{"formula": "CaAgAsO4", "sg": "Cmcm", "xc": "r²SCAN", "single-axis rms displacement u_rms (Ag, 0 K) [Å]": 0.050, "single-axis rms displacement u_rms (Ca, 0 K) [Å]": 0.049, "single-axis rms displacement u_rms (As, 0 K) [Å]": 0.036, "single-axis rms displacement u_rms (O, 0 K) [Å]": 0.062}
{"formula": "Cu2GaSeS2", "sg": "Cc", "xc": "r²SCAN", "Vzz at the Ga nucleus [×10²¹ V/m²]": -2.51, "EFG asymmetry parameter η at the Ga site": 0.69, "modulus of the gallium nuclear quadrupole coupling e²Qq/h [MHz]": 10.4, "highest Ga NQR frequency [MHz]": 5.60, "Vzz at the Se nucleus [×10²¹ V/m²]": 11.9, "EFG asymmetry parameter η at the Se site": 0.52}
{"formula": "HfRuRhIn", "sg": "P-43m", "xc": "r²SCAN", "volume [Å3/atom]": 16.5}
{"formula": "Ba3P2O8", "sg": "R-3m", "xc": "r²SCAN", "remark": "without LO-TO splitting", "highest-frequency Γ mode without LO–TO splitting [cm-1]": 1045, "measured": "highest zone-centre phonon = 1043 cm⁻¹ (powder, Raman)"}
{"formula": "Zr4C2Se", "sg": "R-3m", "xc": "r²SCAN", "volume-normalized absorption cross section of a small nanosphere in water (400–700 nm) [μm²/μm³]": 15, "volume-normalized absorption cross section of a small nanosphere in water (700–1350 nm) [μm²/μm³]": 5.2}
{"formula": "hafnon (HfSiO4)", "case": "substitutional P on the Si site neighboring a vacancy on the Hf sublattice", "xc": "PBE0", "remark": "P_Si–v_Hf can rearrange into a lower defect", "E(−/3−) - E_VBM [eV]": 2.28}
{"formula": "Ti3SiN2", "sg": "P63/mmc", "xc": "r²SCAN", "volume-normalized absorption cross section of a small nanosphere in water (400–700 nm) [μm²/μm³]": 19, "volume-normalized absorption cross section of a small nanosphere in water (700–1350 nm) [μm²/μm³]": 2.7}
{"formula": "KNbS2", "sg": "P63/mmc", "case": "substitutional P on the S site, at the allowed chemical potentials that minimize its formation energy", "xc": "r2SCAN with HSE06 band edges", "E_form (EF at midgap) [eV]": 1.27}